r2SCAN+U+rVV10 run on CsRbNiI4 (P21/m) finished: first-neighbor distance r(Ni–I) = 2.58 angstrom, first-neighbor distance r(Rb–I) = 3.68 angstrom, first-neighbor distance r(Cs–I) = 3.86 angstrom
r2SCAN run on LiAu6In (P-6m2) finished: average Bader volume per Li atom = 3.5 Å^3, average Bader volume per Au atom = 20.3 Å^3, average Bader volume per In atom = 14.5 Å^3
SevenNet-0 (machine-learned potential) run on TiMnFe4 (F-43m) finished: heat of formation = -0.17 eV atom⁻¹
EAM (force field) run on L21 TaFe2Al, under 16 GPa pressure finished: mean atomic volume = 12.5 A^3/atom
r2SCAN run on Pd5SbP (P4/mmm) finished: mean interband contribution to Im ε between 800 and 2500 nm = 25.4, mean absorption cross section per unit volume of a small sphere in water at wavelengths from 700 to 1350 nm = 6.7 μm² per μm³, mean absorption cross section per unit volume of a small sphere in water at wavelengths from 400 to 700 nm = 16.4 μm² per μm³
r2SCAN+rVV10 run on C16H12O5 (P-1) finished: heat of formation = -0.25 eV atom⁻¹
r2SCANh run on MnPo (P4/nmm) finished: heat of formation = -0.53 eV atom⁻¹
r2SCAN run on β-Si3N4 (P63/m), migration of the Pt interstitial, neutral finished: ΔE_m ([0 0 1] direction) = 0.48 eV
HSE06 run on Na2Ni3F8 (C2/m) finished: calculated electronic band gap = 6.16 eV
HSE06 run on TlSbTe2 (R-3m) finished: calculated lowest direct bandgap = 0.32 eV
r2SCAN run on Mg3Ir2PdIn3 (P-62m) finished: heat of formation = -0.38 eV atom⁻¹
PBE0 run on NaBa2Cu3S5 (C2/m) finished: heat of formation = -1.20 eV atom⁻¹
r2SCAN run on (30-1) ordered MgGeAs1.5P0.5 surface (C2), Mg2Ge2As3P-terminated, with Mg2Ge2As3P beneath, from the bulk band edges finished: surface ionization potential = 5.34 eV
r2SCAN+rVV10 with HSE06 band edges run on Zn3In2Se6 (R3), Vac_In, site 3a: 0 0 0.5 (remark: further charges may be stable) finished: emission linewidth at 300 K for electron capture by the 0 charge state = 0.30 eV
r2SCAN+U run on Ni0.75Mn0.25O (Fm-3m), random alloy finished: ρ_calc = 6.40 g/cm³, relative excess volume V^E/V_Vegard = 0.0 %
HSE06 run on ZrZnAl2 (P4/mmm), under 1.5 GPa pressure finished: calculated electronic band gap = 0.00 eV
r2SCAN run on Sr2SiO3Cl2 (I4/m), at 300 K finished: cubic-to-harmonic force ratio in percent at classical thermal displacements = 15, four-phonon share of heat-carrying phonon scattering in per cent = 16, Wigner coherence term as a percentage of total κ_L = 33
r2SCAN run on LaPdGa2Ge (Imm2) finished: La 5d partial density of states at the Fermi level per eV per La atom = 0.40, La 4f partial density of states at the Fermi level per eV per La atom = 0.056, Pd 4d partial density of states at the Fermi level per eV per Pd atom = 0.15, Ga 4s partial density of states at the Fermi level per eV per Ga atom = 0.021, Ga 4p partial density of states at the Fermi level per eV per Ga atom = 0.16, Ge 4s partial density of states at the Fermi level per eV per Ge atom = 0.022
r2SCAN+rVV10 with HSE06 band edges run on ZrSnF6 (P2/c), Dy on Sn's site finished: E_ZPL (hole capture, initial charge 0) = 3.58 eV, Franck–Condon relaxation energy on hole trapping by the 0 charge state = 1.39 eV, mean phonon energy ħω for hole capture at q = 0 = 56 meV, S (Huang–Rhys, lower bound) for h⁺ capture at q = 0 = 24.8, classical nonradiative hole-trapping barrier (defect charge 0 before capture) = 0.87 eV, luminescence band maximum for radiative capture of a hole by the defect with charge 0 = 2.20 eV
r2SCAN, with independent particles run on Zr3O (P6322) finished: 193 nm k value of the film = 2.05, Re(ñ) of the film at 193 nm = 1.19, film thickness required to reach an optical density of 3 at 193 nm = 54 nm
r2SCAN with HSE06 band edges run on CoPSe (Pbca), Co vacancy (remark: further charges may be stable) finished: E_ZPL (hole capture, initial charge -1) = 0.77 eV, Franck–Condon relaxation energy on hole trapping by the -1 charge state = 0.06 eV, luminescence band maximum for radiative capture of a hole by the defect with charge -1 = 0.71 eV, PL FWHM (300 K, hole capture, initial charge -1) = 0.13 eV
r2SCAN run on La2Cr2C3 (C2/m) finished: elastic modulus c11 = 220 GPa, elastic modulus c12 = 74.7 GPa, elastic modulus c13 = 82.3 GPa, elastic modulus c22 = 180 GPa, elastic modulus c23 = 96.8 GPa, elastic modulus c33 = 204 GPa
r2SCAN+rVV10 with HSE06 band edges run on Cmcm BaCu4S3 (011) deposited on I4/mmm La2O2Te (103) finished: VBO (BaCu4S3 − La2O2Te) = 0.526 eV, CBO (BaCu4S3 − La2O2Te) = -1.22 eV
r2SCAN with HSE06 band edges run on HfS2 (Fd-3m), Zr_Hf, at the chemical potential limit most favorable to the defect finished: energy of formation for net charge +2 with the electron chemical potential at the VBM = 0.39 eV, energy of formation for net charge 0 with the electron chemical potential at the VBM = 0.11 eV
r2SCAN run on V12MoAl3 (Pmmm) finished: average net Bader charge per V atom = 0.21 e, average net Bader charge per Mo atom = -1.41 e, average net Bader charge per Al atom = -0.38 e
HSE06 with spin–orbit coupling run on junction between GaAs0.6875Sb0.3125 and In0.125Al0.875As grown on In0.125Al0.875As(001) finished: CBO (In0.125Al0.875As − GaAs0.6875Sb0.3125) = 0.199 eV, VBO (GaAs0.6875Sb0.3125 − In0.125Al0.875As) = 0.879 eV, calculated E_g(GaAs0.6875Sb0.3125) = 0.867 eV, calculated E_g(In0.125Al0.875As) = 1.95 eV
HSE06 run on KNi2S2 (I4/mmm) finished: calculated electronic band gap = 0.00 eV; vs experiment: band gap 0 eV (a metal, no gap)
r2SCAN+U run on SrMnTi(PO4)3 (Cc) finished: ρ_calc = 3.36 g/cm³
PBEsol run on V3Ru4Zn (R-3m), (11-20) surface, 8.4 Å film finished: surface formation energy = 2.79 J m-2
PET-OMat-S (machine-learned potential) run on Li2CdPbBr6 (R3) (remark: without LO-TO splitting) finished: highest optical phonon frequency at Γ = 207 cm^-1
r2SCAN run on LiBa2Fe2N3 (C2/c), T = 300 K finished: cubic-to-harmonic force ratio in percent at classical thermal displacements = 21, four-phonon share of heat-carrying phonon scattering in per cent = 5, Wigner coherence term as a percentage of total κ_L = 6
r2SCAN+rVV10 run on HfTeSe (C2/m), T = 300 K finished: single-grain lattice thermal conductivity κ_l (a axis, 100 nm grain) = 1.3 W m-1 K-1, b-axis κ_ph within one 100 nm crystallite = 5.3 W m-1 K-1, κ_L ∥ c (within one 100 nm grain) = 4.1 W m-1 K-1